Computed values

compound & symmetry & system & functional & remark & result & measured \\
\hline
Ag4Ba5Mg4 & I4/m, #87 & - & r2SCAN & - & mean Bader charge (Ba) 0.93 e; mean Bader charge (Mg) 0.83 e; mean Bader charge (Ag) -2.00 e & - \\
cubic perovskite BaMoO3 & - & - & TM & - & density of states within about 0.4 eV of the Fermi level 0.393 states/eV per atom & - \\
CsH2Li & R3m, #160 & - & PBEsol+D4 & - & lowest optical phonon at the zone centre (negative if imaginary) -79.45 cm⁻¹; mean electronic relative permittivity 4.212; long-wavelength refractive index (mean over directions) 2.052; birefringence (extraordinary less ordinary index) 0.096 & - \\
Ga5Sn & Cmmm, #65 & - & r2SCAN & - & states at the Fermi level 0.35 per eV per atom & - \\
ClCs2I3Zn & Immm, #71 & on the lattice of Cs2CdClI3 & PBEsol & - & mean electron mass 0.48 electron masses & - \\
C10H14Cl2N2O2Pd & P-1, #2 & - & r²SCAN+rVV10 & - & mean electron mass 8.30 electron masses & - \\
SrCaCd2Sn2 & P3m1 & - & PET-OMAD-S (machine-learned potential) & without LO-TO splitting & top optical phonon 174 cm⁻¹ & - \\
a-Al2O3–ZrO2–HfO2–TeO2 (25 mol% Al2O3, 33.8 mol% ZrO2, 27.5 mol% HfO2, 13.7 mol% TeO2) & - & - & r2SCAN & a learned potential made the glass & static dielectric constant 16.367 & - \\
AgO3Sb & C2/m, #12 & - & r²SCAN-L & - & volume 14.3 Å³ per atom & AgO3Sb (Fd-3m): volume 13.44 Å³/atom (298 K, diffraction) \\
Ag2SnY2 & P4/mbm, #127 & - & r2SCAN & - & electrons per atom (filled shells, Sn 5p) 3.1; band centre from the Fermi level (filled shells, Sn 5p) -2.46 eV & - \\
(111)-oriented AsMnNi surface & Pnma, #62 & - & r2SCAN & - & surface energy 1.05 J/m² & - \\
Br4CsFeTl & P2_1/m, #11 & - & r²SCAN+U+rVV10 & - & energy of formation -1.23 eV per atom & - \\
P42/mnm IrO2(110) on Amm2 BaTiO3(100) & - & - & r²SCAN+rVV10 & this method failed a lab check: work of separation & work of separation 2.17 J/m² & - \\
Ba2LaNbO6 & R-3, #148 & +1.6% biaxial strain in the (0001) plane, other dimensions held & PBEsol & - & lowest optical phonon at the zone centre (negative if imaginary) 54.46 cm⁻¹; mean electronic relative permittivity 4.921; long-wavelength refractive index (mean over directions) 2.218; birefringence (extraordinary less ordinary index) -0.024 & - \\
C12H24N10O8Zn & P-1, #2 & - & r²SCAN+rVV10 & - & energy of formation -0.42 eV per atom & - \\
CaF4Sn & P4/mmm, #123 & - & r2SCAN & - & shear modulus 31 GPa; Young's modulus 83 GPa & - \\
F6RuSr & P-1, #2 & - & r2SCAN & - & energy above hull 0.0 meV/atom; cohesive energy 4.54 eV/atom; density 4.89 g/cm³ & - \\
GePd2Sr & P6_3/mmc, #194 & - & r2SCAN & - & permittivity at 633 nm (ε1) -4.2; permittivity at 633 nm (ε2) 6.9 & - \\
Bi2Rh3S2 & C2/m, #12 & - & r2SCAN & - & states at Fermi level with spin-orbit coupling 0.38 per eV per atom & - \\
a-ZrO2–Al2O3 (96.9 mol% ZrO2, 3.1 mol% Al2O3) & - & - & r²SCAN+rVV10 & a learned potential made the glass & electronic dielectric constant 4.65; static dielectric constant 23.8 & - \\
Na3B6O10Br & Pnma & - & r2SCAN & has imaginary modes; without LO-TO splitting & top optical phonon 1499 cm⁻¹ & - \\
L12 Mn3Sb & Pm-3m, #221 & - & PBEsol & - & plasma energy (carriers by spin, majority) 2.9 eV; states at Fermi level (carriers by spin, majority) 0.44 per eV per atom; electron phonon coupling lambda (carriers by spin, majority) 0.44; transport electron phonon coupling (carriers by spin, majority) 0.44; plasma energy (carriers by spin, minority) 2.6 eV; states at Fermi level (carriers by spin, minority) 0.44 per eV per atom & - \\
a-Y0.83Si0.17O0.74N0.56 & - & - & r²SCAN+rVV10 & a learned potential made the glass & mean Born charge (N) -2.94 e; mean Born charge (O) -2.50 e; mean Born charge (Si) 2.98 e; mean Born charge (Y) 3.61 e & - \\
O2Sn & I4/m, #87 & - & r2SCAN & - & lowest optical phonon at the zone centre (negative if imaginary) 88.20 cm⁻¹ & - \\